Computed values

Formula & Symmetry & Case & Theory & Remark & Calculated bandgap [eV] & measured \\
\hline
CdV2Te4 (cadmium vanadium telluride) & C2/m & fixed MgV2Te4 cell & r2SCAN+rVV10 & - & 0.00 & - \\
PtVS4 (platinum vanadium sulfide) & P1 & - & HSE06 & - & 1.13 & - \\
Ni2GeSi & Pmn21 & - & r2SCAN & - & 0.00 & - \\
NiS2 (nickel disulfide) & Pnnm & fixed NiSe2 cell & OFR2 & - & 0.00 & unstrained NiS2 (Pa-3): band gap 0.27 eV \\
Sn4TiS4Se6 & P3m1 & +0.75% biaxial strain in the (0001) plane & HISS & - & 1.38 & - \\
Na3PmAc2Te6 (sodium promethium actinium telluride) & C2/m & - & HSE06 & 4f levels left out & 2.08 & - \\
NaNbO3 (sodium niobate) & Pna2_1 & - & r2SCAN & - & 2.92 & NaNbO3 (Pbcm): band gap 3.4 eV (approximate typical value) \\
BaMnSb2O8 & C2/m & spins parallel & GAM & - & 1.20 & - \\
LuScSe2 (lutetium scandium selenide) & P-6m2 & 2/2 SL & MS-PBEl & - & 0.00 & - \\
FrCdCl3 (francium cadmium chloride) & Pm-3m & strained +1.5% in shear between [110] and [001] & DD-RSH-CAM & - & 4.78 & - \\
Ba2NiF6 & P-3m1 & - & HSE06 & - & 6.60 & - \\
YHBr2 & P63/mmc & -2.4% biaxial strain in the (0001) plane & HSE06+D3 & - & 4.68 & - \\
KBaPbTaO6 & F-43m & - & G0W0 with spin-orbit coupling & - & 3.53 & - \\
BiMg9In15Sn7N32 & Cm & - & HSE06 & - & 1.45 & - \\
intermetallic CaYRh2 & Fm-3m & - & HSE12s+SOC & - & 0.00 & - \\
BaSr3Ge2Se8 & Pm & - & HSE06 & - & 2.32 & - \\
HfTi2Cr & Immm & - & MS0 & - & 0.00 & - \\
CsIn(HPO4)2 & P-1 & - & r2SCAN & - & 4.92 & - \\
anatase TiO2 & I41/amd & - & GLLB-SC & - & 4.35 & band gap 3.2 eV (anatase) \\
Cs4LaPm3Se8 (cesium lanthanum promethium selenide) & R-3m & - & HSE06 & 4f levels left out & 2.64 & - \\
wurtzite gallium phosphide & P6_3mc & - & r2SCAN+rVV10 & - & 1.73 & GaP (P63mc): band gap 2.19 eV (nanostructure, film, 10 K, photoluminescence excitation) \\
In3GaO6 (indium gallium oxide) & Cmc2_1 & - & HSE06 & - & 2.24 & - \\
Ag4Hg3Sn2Se9 (silver mercury tin selenide) & P1 & - & DD-r2SCANH with spin-orbit coupling & - & 1.01 & - \\
HfZrIr2Sb2 & P-4m2 & - & r2SCAN & - & 1.66 & - \\
YNi3Si2 & P6/mmm & - & r2SCAN & - & 0.00 & - \\
ScCo2Zr & Fm-3m & - & r2SCAN+SOC & - & 0.00 & - \\
Sn4S5Te3 & P3m1 & +2% uniaxial strain along [1-100] & r2SCAN+D3(BJ) & - & 0.00 & - \\
Pb2Zn5S5Se2 & R3m & - & HSE06 & - & 1.13 & - \\
YMnNiGe2 & I-4m2 & - & LDA & - & 0.00 & - \\
intermetallic MgIrZn4 & P6/mmm & - & r2SCAN & - & 0.00 & - \\
BiCrF5 (bismuth chromium fluoride) & C2/c & - & HSE06 & - & 3.48 & - \\
WRh & Pmma & - & r2SCAN & - & 0.00 & WRh (phase not stated): band gap 0 eV (a metal, no gap) \\